Computed values

| compound | space group | system | functional | remark | average volume per atom [Å3/atom] | measured |
|---|---|---|---|---|---|---|
| SrGa2S4 | I422, #97 | - | r2SCAN | - | 23.8 | - |
| beta-K2SO4-type Ba2SiO4 | - | - | PET-OMat (a learned potential that was trained on PBE), at its own relaxed structure and not DFT's | - | 16.6 | volume = 15.84 Å³/atom (diffraction) |
| Cu3MnTe4 | P-43m, #215 | - | r2SCAN+rVV10 | - | 23.8 | - |
| Pt6Ga2B | Fm-3m, #225 | - | r2SCAN | - | 14.6 | - |
| Rb2W2O7 | P21/c | - | r2SCAN | - | 15.5 | - |
| Zr3Zn4Si2 | P-62m, #189 | - | HSE06 | - | 16.6 | - |
| KAcN2H2 | R-3m, #166 | - | r2SCAN | - | 15.7 | - |
| YScH2Cl4 | P-6m2, #187 | - | r2SCAN+rVV10 | - | 18.1 | - |
| SrIr2SiAs | I4mm, #107 | - | r2SCAN | - | 18.5 | - |
| Hf3VS4Se4 | P-3m1, #164 | - | rev-vdW-DF2 | - | 22.3 | - |
| Eu2SiS4 | P21/m | - | r2SCAN | - | 23.7 | volume = 23.94 Å³/atom (diffraction) |
| BiAsSe | C2/m, #12 | - | r2SCAN+rVV10 | - | 27.5 | - |
| CuZnO2 | I41/amd, #141 | - | PBEsol | doubtful | 9.5 | - |
| AgHgAlGaO4 | P-6m2, #187 | 2 + 2 superlattice | PBEsol | - | 12.0 | - |
| VSe4 | P4/mcc, #124 | - | HSE06 | - | 20.6 | - |
| BiRh2Te3 | Pm, #6 | - | r2SCAN | - | 24.3 | - |
| KNbTe2 | P63/mmc, #194 | - | r2SCAN | - | 28.4 | - |
| Sb3Se2 | R-3m, #166 | - | HSE06 | - | 27.8 | - |
| Ca2RuO4 | Cmce, #64 | - | r2SCAN | - | 12.4 | Ca2RuO4 (Pbca): volume = 12.69 Å³/atom (diffraction) |
| YbHg2 | P6/mmm, #191 | - | r2SCAN | - | 24.3 | YbHg2 (P-3m1): volume = 24.45 Å³/atom (diffraction) |
| KMn7Pt24 | Pm-3m | - | r2SCAN | - | 15.2 | - |
| Zr3O | R-3c | +2% biaxial strain in the (11-20) plane | HSE06 | - | 18.2 | unstrained Zr3O (R-3c): volume = 17.83 Å³/atom (diffraction) |
| KNaMgTe2 | I-4m2, #119 | - | PET-OMat-S (machine-learned potential) | - | 34.9 | - |
| Fe2Pd9Bi | I4/mmm, #139 | at 10 GPa | SevenNet-0 (machine-learned potential) | not the ground state | 14.9 | - |